{"compound": "cubic MgTiCu4", "space_group": "F-43m", "method": "HSE06", "lowest zone-center optical phonon frequency (negative if imaginary) [cm⁻¹]": 85.93}
{"compound": "tetragonal ScHf2N3(110)", "space_group": "I4/mmm", "method": "r2SCAN", "surface formation energy [J/m^2]": 1.65}
{"compound": "orthorhombic Nb5Te", "space_group": "Cmmm", "method": "r2SCAN", "remark": "elastically unstable", "elastic constant C44 [GPa]": 75.7, "elastic constant C55 [GPa]": 62.8, "elastic constant C66 [GPa]": -6.4}
{"compound": "orthorhombic CaZrO3", "space_group": "Pnma", "method": "GLLB-SC", "computed minimum direct band gap [eV]": 7.209}
{"compound": "face-centered cubic Al(100) on a NaCl-type KH(100) substrate", "method": "r2SCAN+rVV10", "remark": "this method failed a lab check: work of separation", "work per unit area to separate the interface into two free surfaces [J/m^2]": 0.297}
{"compound": "monoclinic ZnSeF", "space_group": "C2", "system": "under biaxial strain of +1.6% in the (001) plane", "method": "r2SCAN", "lowest zone-center optical phonon frequency (negative if imaginary) [cm⁻¹]": 64.23}
{"compound": "rhombohedral HfAs", "space_group": "R3m", "method": "r2SCAN", "D(E) averaged from about 0.2 eV below to about 0.2 eV above E_F [states/eV per atom]": 0.194, "polarization-averaged intraband plasma energy [eV]": 1.594, "Drude ħω_p (ab-plane component) [eV]": 1.667, "intraband plasma frequency ω_p (E ∥ c) [eV]": 1.438, "orientation-averaged ρλ product [10⁻¹⁶ Ω m²]": 69.22, "in-plane ρλ product [10⁻¹⁶ Ω m²]": 62.15}
{"compound": "orthorhombic Cu2SiS3", "space_group": "Cmc21", "lab value": "Cu2SiS3 (Cc): band gap 2.56 eV (powder)", "method": "HSE06", "computed electronic band gap [eV]": 2.41}
{"compound": "cubic NiMnSb(100) on top of rock-salt SrPo(100)", "method": "r2SCAN+rVV10 with HSE06 band edges", "remark": "this method failed a lab check: a barrier's change between two metals on one substrate", "Schottky barrier Φ_n [eV]": 0.71}
{"compound": "stannite-type Cu2ZnSiTe4", "system": "temperature: 300, mass of: Te, mass: 55.5", "method": "Boltzmann equation in r2SCAN, with Te's mass set to 55.5", "directionally averaged κ_L at 300 K from the r2SCAN phonon BTE with one element's mass altered [W/mK]": 8.34, "lattice thermal conductivity along the most conductive direction at 300 K (BTE, r2SCAN, atomic mass of one element changed) [W/mK]": 8.77, "lattice thermal conductivity along the least conductive direction at 300 K (BTE, r2SCAN, one element's atomic mass modified) [W/mK]": 7.48, "r2SCAN-BTE phonon thermal conductivity anisotropy factor (highest/lowest direction) at 300 K after changing the atomic mass of one element": 1.17, "isotopically pure average lattice thermal conductivity at 300 K (r2SCAN, BTE, one element's mass changed) [W/mK]": 8.44, "mean phonon Γ/ω at 300 K (r2SCAN BTE, atomic mass of one species altered) [%]": 2.23}
{"compound": "Ni4B3", "space_group": "Pnma", "system": "(311) surface, no spin", "method": "r2SCAN", "WF [eV]": 5.02}
{"compound": "trigonal Ca9Sn3N2", "space_group": "P-3m1", "system": "evaluated at temperature T = 300 K", "method": "r2SCAN", "50% quantile of the κ_L-weighted phonon frequency distribution for a 100 nm grain size [cm⁻¹]": 60, "90% quantile of the κ_L-weighted phonon frequency distribution for a 100 nm grain size [cm⁻¹]": 157}
{"compound": "Ca6Co3RuO12", "space_group": "R32", "method": "r2SCAN+U", "volumetric mass density [g/cm^3]": 4.72, "ΔE vs. competing phases [meV atom⁻¹]": 39}
{"compound": "monoclinic HfO2", "space_group": "P21/c", "system": "tantalum–hydrogen complex (Ta_Hf–H_i)", "method": "HSE06", "remark": "shallow levels aren't counted", "highest thermodynamically stable charge state [e]": 2, "lowest stable charge state [e]": -2}
{"compound": "tetragonal MgZn4O5", "space_group": "I4/mmm", "system": "under biaxial strain of +1.5% in the (100) plane", "lab value": "Zn0.8Mg0.2O (alloy, wurtzite, P63mc): optical gap 3.75 eV (film, 300 K, nominal composition, Mg fraction 0.1725 by EDX, Tauc plot of absorption)", "method": "GW (G₀W₀@r2SCAN)", "computed electronic band gap [eV]": 2.99}
{"compound": "rhombohedral Mg2SbN", "space_group": "R-3m", "method": "r2SCAN", "ΔE_f [eV per atom]": -0.66}